Computed values

## CaCu3Ge4O12 (Im-3)
DFT (r2SCAN) results
volume: 9.4 Å³/atom

## TaTi3Mo4 (Pmmm)
HISS results
remark: doubtful: it relaxed to a cell whose proportions differ from the given one's by over 8%
volume: 15.8 Å³/atom

## HfTa2N4H2 (P-3m1)
DFT (PBEsol) results
volume: 9.7 Å³/atom

## TlHgIrF6 (P-31c)
DFT (r2SCAN) results
volume: 18.5 Å³/atom

## Ag6InSn (Cmmm), SL with (m, n) = (1, 1)
DFT (PBEsol) results
volume: 17.9 Å³/atom

## Ba2ReO3N (Cmcm)
DFT (r2SCAN) results
volume: 15.4 Å³/atom

## Nb5Fe (P4/mmm)
DFT (r2SCAN) results
volume: 17.0 Å³/atom

## 4H-SnS2
r2SCAN+D3(BJ)-ATM results
volume: 23.3 Å³/atom

## HfPd5Zn (P4/mmm)
DFT (r2SCAN) results
volume: 16.0 Å³/atom

## SrMg5In2 (Immm)
r2SCAN+rVV10 results
volume: 26.4 Å³/atom

## B20 CrGe (P213), under an applied pressure of 6 GPa
hybrid DFT (HSE06) results
remark: doubtful
volume: 13.4 Å³/atom

## C8H16N4O2 (P21/c)
r2SCAN+rVV10 results
volume: 7.3 Å³/atom
experiment: volume = 8.39 Å³/atom (298 K, diffraction)

## In3AlAs4 (Pm), ordered P1 structure with 42% unlike-atom pairs
MACE-MPA-0 (machine-learned potential) results
volume: 28.0 Å³/atom

## Ge3S2Se (C2/c)
DFT (r2SCAN) results
volume: 20.7 Å³/atom

## LaSc2S3 (P-3m1)
DFT (r2SCAN) results
volume: 20.1 Å³/atom

## SrMg2O3 (Immm)
DFT (r2SCAN) results
volume: 12.2 Å³/atom